cesium neptunium plutonium telluride Cs2Np2PuTe6 [No. 12] by r2SCAN+rVV10 → Np-projected spin moment magnitude from a calculation with spin-orbit coupling 3.53 μB, Pu-projected spin moment magnitude from a calculation with spin-orbit coupling 4.59 μB, total spin moment (SOC included) 11.66 μB per formula unit
Ta-Co compound TaCo5 [No. 65], (100) surface, d_slab = 7.1 Å by r2SCAN → electron work function 4.45 eV
Au-Cu-Sn compound Au2CuSn [No. 160] by PBEsol → compression modulus 110 GPa
Fe-Pt-Cu compound FePt2Cu [No. 47] by r2SCAN → n(Fe 3d) per atom summed over filled states 6.4, centroid of the occupied Fe 3d PDOS (EF = 0) -3.85 eV, n(Pt 5d) per atom summed over filled states 9.1, centroid of the occupied Pt 5d PDOS (EF = 0) -3.60 eV, n(Cu 3d) per atom summed over filled states 9.7, centroid of the occupied Cu 3d PDOS (EF = 0) -2.56 eV
lanthanum tin silicide La5Sn2Si [No. 55] by r2SCAN → relative change in magnetic moment per unit volumetric strain, (dM/M)/(dV/V) 0.62, modulus of hydrostatic compression 47.2 GPa
Mn5SiP2 [No. 71] by r2SCAN → average QTAIM atomic volume of Mn 11.2 Å3, average QTAIM atomic volume of Si 17.7 Å3, average QTAIM atomic volume of P 17.5 Å3
palladium rhodium telluride Pd5RhTe4 [No. 1] by r2SCAN → atomic volume 21.2 Å³ per atom
Ba8As4OF2 [No. 139] by r2SCAN+rVV10 shifted to the HSE06 gap → static refractive index n(0) 2.62, high-frequency relative permittivity 6.86, index of refraction at 589 nm 2.96, long-wavelength birefringence 0.081, Δn(589 nm) 0.012, direct absorption onset at α = 1 μm⁻¹ 1.46 eV
C28H28CoN2O6 [No. 2] by r2SCAN+rVV10 → local magnetic moment on Co 2.56 μB
barium indium silicide BaIn2Si2 [No. 63] by r2SCAN → mean Bader effective charge QB of Ba 1.31 e, mean Bader effective charge QB of In 0.03 e, mean Bader effective charge QB of Si -0.69 e
potassium thorium fluoride K2ThF6 [No. 189] by r2SCAN → highest polar LO phonon frequency 440 cm^-1
rhodium bromide RhBr3 [No. 12], for T = 600 K by r2SCAN+rVV10 → frequency at 50% cumulative lattice thermal conductivity 40 cm^-1, frequency at 90% cumulative lattice thermal conductivity 103 cm^-1
barium tin telluride Ba2SnTe3 [No. 15] by HSEsol → calculated energy band gap 2.11 eV
TaP2O7 [Pa-3] by r2SCAN → local magnetic moment on Ta 0.40 μB
Sc4Hf3Zr3Co4 [P-1] by r2SCAN → crystallographic density Dx 7.520 g/cm^3, average nearest-neighbor distance ⟨dNN⟩ 2.578 Å, cell length a 5.773 Å, lattice constant b 6.607 Å, cell length c 7.881 Å, average bond length from Zr to its 3 closest atoms 2.614 Å
Mg-Pd-Au compound Mg2PdAu6 [No. 12] by r2SCAN → free-carrier plasma frequency 6.18 eV, vF,rms 9.24 ×10⁵ m/s, product of resistivity and mean free path 13.0 ×10⁻¹⁶ Ω m², ωp,min 5.87 eV, largest principal plasma frequency 6.67 eV, resistivity scaling figure of merit ρλ for the best axis 11.8 ×10⁻¹⁶ Ω m²
BaCuScTe2Se [Cmcm] by r2SCAN+rVV10 and r2SCAN → electron Fröhlich coupling constant 1.03, electron polaron binding energy Ep 24 meV, electron polaron effective mass 0.61 m₀, hole Fröhlich coupling constant 0.929, polaron binding energy Ep (holes) 22 meV, effective mass of the hole polaron 0.44 m₀
BaNiZnGa2 [P4/mmm] by r2SCAN → density of states at the Fermi level 0.36 per eV per atom
Sc-Al compound Sc2Al [No. 194] by r2SCAN → molecular-field ordering temperature 158 K, paramagnetic Curie temperature θp 158 K, magnon bandwidth 204 meV
Gd-Pt-Cd compound Gd4PtCd [No. 216] by r2SCAN → D(EF) with spin-orbit interaction 0.76 per eV per atom
cesium nickel chromium selenide Cs2NiCrSe4 [No. 15] by r2SCAN+rVV10 shifted to the HSE06 gap → principal refractive index at 589 nm (52° from a) 2.51, index of refraction at 589 nm for light polarized 25° from the c-axis 2.97, refractive index at 589 nm for light polarized along b 4.20
barium titanium aluminum oxide BaTi2AlO6 [No. 8], neutral missing Ti atom (6-fold site), 30-atom supercell, referenced to the pure elements by r2SCAN+rVV10 (remark: doubtful: it includes the strain energy of another functional's geometry) → defect formation energy 5.15 eV
niobium sulfide NbS2 [No. 166], (0001) biaxial strain, ε = -1.5% by rVV10 (remark: without LO-TO splitting) → top zone-centre optical mode 387 cm^-1 [expt.: unstrained NbS2 (3-layer polytype, R3m): highest zone-centre phonon 450 cm⁻¹ (Raman spectroscopy)]
ZrTiFe2Ir2Ga2 [No. 82] by PET-OMat-S (machine-learned potential) → formation energy per atom -0.49 eV per atom